compound	space group	case	method	E_f [eV per atom]	expt.
La4Ru3	I-43d	no spin	PBE	-0.1	-
Ti2Cu	I4/mcm, No. 140	-	r2SCAN	0.0	Ti2Cu (I4/mmm): formation enthalpy = -24.6 kJ/mol (calorimetry)
Ra2BaTeO6	Fm-3m, No. 225	-	HSE06	-2.2	-
Al3N2P	P3m1, No. 156	-	PBEsol	-0.9	-